Q: What does HSEsol give for Zr2Si (space group I4/mcm)?
A: The N(E) within ~0.4 eV of EF is 0.383 states/eV per atom.

Q: What does r²SCAN give for Ti2VRh9 (space group P4/mmm)?
A: The DOS at the Fermi level is 0.64 per eV per atom.

Q: What does r2SCAN+rVV10 give for Fr2PoBr4Cl2 (space group I4/mmm)?
A: The ΔE_hull is 4 meV atom⁻¹, the mass density is 5.36 g/cm3 and the ΔHf (incl. SOC) is -1.371 eV/atom.

Task: estimate the r2SCAN+rVV10 result for ZrGeSeS3 (space group Cmc21) (at T = 600 K).
Answer: third-order force as a percentage of the second-order force for classical thermal displacements 23, four-phonon share of heat-carrying phonon scattering in per cent 13 and wave-like tunneling share of κL in percent 3

Q: What does HSE06 give for N replacing S in perovskite strontium hafnium sulfide (direct coordinates 0.48 0.25 0.59, Wyckoff symbol 4c)?
A: The transition level ε(−/3+) measured from the VBM is 0.52 eV and the transition level ε(−/3+) measured down from the CBM is 1.81 eV.

Task: estimate the HSE06 result for C3H3NO2S2 (space group P21/c).
Answer: calculated direct band gap 3.18 eV and calculated Eg (with SOC) 3.07 eV

Q: What does r²SCAN give for smithsonite (zinc carbonate) (at T = 300 K)?
A: The a-axis lattice thermal conductivity is 5.2 W/m-K, the lattice thermal conductivity along [010] is 5.2 W/m-K and the κL along c is 5.4 W/m-K.
Measurements on it find a thermal conductivity of 2.56 W/(m K) (smithsonite, 298 K) and a thermal conductivity of 3.47 W/(m K) (polycrystal, 308 K, Birch-type apparatus on machined disks).

Task: estimate the r²SCAN result for Zr6Fe2N (space group P21/c).
Answer: calculated band gap Eg 0.00 eV

Q: What does r²SCAN give for HfIrPdGa (space group F-43m)?
A: The reflectivity for light of wavelength 450 nm is 40 %, the reflectivity for light of wavelength 550 nm is 44 %, the reflectivity for light of wavelength 633 nm is 34 % and the reflectivity for light of wavelength 650 nm is 33 %.

Task: estimate the HSE06 result for rock-salt cesium chloride (space group Fm-3m).
Answer: ion-clamped dielectric constant 2.34, refraction index 1.53, refractive index anisotropy (Δn) 0.000, reflectance R (hν < Eg) 0.044 and electronic contribution to the polarizability 6.10 Å³ per formula unit
In the lab, CsCl (Fm-3m) shows a refractive index of 1.534 (rock-salt, at 589 nm, high-temperature phase). In the lab, CsCl (CsCl type, Pm-3m) shows an electronic permittivity of 2.6 (infrared reflectivity oscillator fit).

Task: estimate the HSE06 result for Sc3C2 (space group R-3m).
Answer: lowest zone-center optical phonon frequency (negative if imaginary) 130.1 cm^-1

Task: estimate the r²SCAN result for LaPtCu2Ga2 (space group Cmmm).
Answer: E_form -0.57 eV/atom

Task: estimate the r²SCAN result for Ba2InGaO5 (space group Imma) (at T = 300 K).
Answer: cutoff frequency for 50% of the phonon heat transport 66 cm^-1 and cutoff frequency for 90% of the phonon heat transport 408 cm^-1

Q: What does r²SCAN give for RuIr3Ga4 (space group I4/mmm)?
A: The real permittivity ε′ at 633 nm is 3.2 and the ε2 at 633 nm is 14.

Q: What does r²SCAN give for beta-bismuth tantalate?
A: The rms vibrational amplitude of Bi in the a direction at 298 K is 0.088 Å, the rms vibrational amplitude of Bi in the b direction at 298 K is 0.081 Å, the rms thermal displacement of Bi atoms parallel to c at 298 K is 0.087 Å, the rms vibrational amplitude of Ta in the a direction at 298 K is 0.062 Å, the rms vibrational amplitude of Ta in the b direction at 298 K is 0.065 Å and the rms thermal displacement of Ta atoms parallel to c at 298 K is 0.060 Å.

Q: What does PBEsol give for La2PdCuAl4 (space group Amm2)?
A: The E_form is -0.58 eV/atom.

Q: What does r²SCAN give for TlBi2O4Br (space group P4/mmm)?
A: The Pugh's ductility index (B/G) is 3.40, the longitudinal sound velocity vL is 3.31 km s⁻¹, the shear sound velocity is 1.52 km s⁻¹, the Debye-averaged speed of sound is 1.71 km s⁻¹, the TD is 196 K and the minimum lattice thermal conductivity κ_min is 0.52 W/m-K.

Task: estimate the r2SCAN+rVV10 result for amorphous Si47Al35Zr18 oxide (remark: a learned potential made the glass).
Answer: ρ 3.146 g/cm3, Young's modulus E 95.723 GPa, average number of nearest neighbors per cation 4.515, mean bond length 1.806 Å and formation energy relative to the pure elements -3.135 eV/atom

Task: estimate the r2SCAN+SOC result for Ge replacing As in In4NPAs2 (space group P-42m) (1-in-8 replacement).
Answer: ΔE_sub 1.43 eV

Q: What does r2SCAN+rVV10 with HSE06 band edges give for F on Se's site in Zn2TeSe (space group I-42d)?
A: The no-phonon line energy for electron trapping by the defect in charge state 0 is 1.28 eV, the E_rel (e⁻ capture at q = 0) is 0.96 eV, the mean energy of the phonons coupled to electron capture by a center of charge 0 is 15 meV, the lower bound on the Huang–Rhys factor S for electron capture in charge state 0 is 65.8 and the classical CC-diagram barrier to nonradiative electron trapping by a defect of charge 0 is 0.03 eV.

Q: What does EAM (force field) give for FeCo4Pt (space group P6/mmm)?
A: The second-order elastic constant C44 is 32.40 GPa, the ν_VRH is 0.363, the vL (polycrystal) is 5.009 km s⁻¹, the shear sound speed (polycrystalline) is 2.320 km s⁻¹ and the elastic Debye temperature θD is 344.2 K.

Q: What does SCAN give for dimolybdenum nitride (space group I41/amd)?
A: The unit cell dimension a is 4.251 Å and the lattice parameter c is 7.880 Å.
In the lab, Mo2N (I41/amd) shows a = 4.204 Å (β, tetragonal).

Q: What does r2SCAN shifted to the HSE06 gap give for KMnScS3 (space group Cmcm)?
A: The direct optical absorption onset E_onset at 1 μm⁻¹ is 2.95 eV, the calculated blueshift of the absorption onset from the bandgap is 0.16 eV, the direct optical absorption onset E_onset at 10 μm⁻¹ is 3.12 eV, the 589 nm absorption coefficient due to k-conserving transitions is 0.00 per μm and the ideal solar cell efficiency η (thickness L = 0.5 μm, direct absorption) is 5.2 %.

Task: estimate the r2SCAN+rVV10 result for Cs3RhO3 (space group Cmcm).
Answer: vibrational Helmholtz energy A_vib at 50 K 36 meV atom⁻¹, vibrational Helmholtz energy A_vib at 100 K 29 meV atom⁻¹, vibrational Helmholtz energy A_vib at 200 K 4 meV atom⁻¹, vibrational Helmholtz energy A_vib at 298 K -32 meV atom⁻¹, vibrational Helmholtz energy A_vib at 600 K -181 meV atom⁻¹ and vibrational Helmholtz energy A_vib at 1000 K -438 meV atom⁻¹